Compound  Space group  System  Theory  Remark  Result  expt.
rhombohedral P3ScSr3  R3c  -  r2SCAN+rVV10  -  density ρ 3.73 g cm⁻³; ΔE vs. competing phases 23 meV atom⁻¹; cohesive energy (E_coh) 4.33 eV/atom  -
(10-14) rhombohedral AcGaO3 surface  R-3c  -  DFT (r2SCAN)  -  surface ionisation energy 6.20 eV  -
monoclinic AsB2GaO6  C2  -  DFT (r2SCAN)  -  elastic shear modulus 22 GPa; Young's modulus 54 GPa  -
orthorhombic I2Pt  Pnnm  temperature: 300, doping: 18  r2SCAN's bands with HSE06's correction to the gap (without spin-orbit coupling)  -  computed E_CBM − E_VBM of the bands used (negative for an overlap) 2.01 eV  -
ceria (CeO2)  Fm-3m  -  DFT (LDA)  -  volume 12.9 Å^3/atom  volume 13.18 Å³/atom (298 K, diffraction)
orthorhombic BiIrS3  Pnma  -  r2SCAN+rVV10  -  density ρ 8.26 g cm⁻³; cohesive energy (E_coh) 4.37 eV/atom  -
hexagonal AsTcZr  P-62m  -  DFT (r2SCAN)  the magnetic order is undecided  maximum magnetic moment on an individual atom 0.06 μB; spontaneous magnetization 0.02 T; magnitude of the spin polarization at the Fermi level 21 %; energy of the lowest non-ferromagnetic order relative to the ferromagnetic state 0.0 meV per magnetic atom  -
diamond (C)  -  +2% biaxial strain in the (001) plane  GFN1-xTB (tight binding)  -  direction-averaged hole mass mh (harmonic mean) 0.414 m_e; E(ε) − E(0) 16.08 meV atom⁻¹; average in-plane stress (tensile positive) 22.50 GPa  unstrained C (diamond, Fd-3m): hole mass 1.1 m_e (300 K)
zinc-blende BP  F-43m  +1.5% biaxial strain in the (110) plane, other dimensions held  DFT (PBEsol)  -  effective mass of electrons 0.31 m_e  unstrained BP (zincblende, F-43m): electron mass 0.67 m_e (300 K)
rhombohedral CClS3Tl3  R3m  -  r2SCAN+rVV10  -  volume 25.1 Å^3/atom  -
tetragonal O2Zr  P-421m  -  DFT (r2SCAN)  -  net magnetization 0.00 μ_B/atom  -
L12 InPt3  -  -  PET-OMAD-S (machine-learned potential)  without LO-TO splitting  highest optical phonon frequency at Γ 184 cm^-1  -
GaSe:Mg (N_Mg = 10^16.55 cm⁻³, T_growth = 550 °C, anion share = 1)  -  -  VASP (PBEsol with hybrid band edges)  -  log10 of the free hole concentration p in cm⁻³ 15.21  -
tetragonal AlMnSc  P4122  -  DFT (r2SCAN)  -  spontaneous magnetization 0.00 T; magnitude of the spin polarization at the Fermi level 0.0 %  -
orthorhombic Mg2Pt5Zn3  Pmmm  -  DFT (r2SCAN)  -  resistivity ρ at 300 K 3.7 μΩ cm  -
tetragonal Ba2O6ScTa  P4/mmm  -  DFT (PBEsol)  -  computed band gap 1.12 eV  Ba2O6ScTa (Fm-3m): band gap 4.66 eV (powder, diffuse reflectance)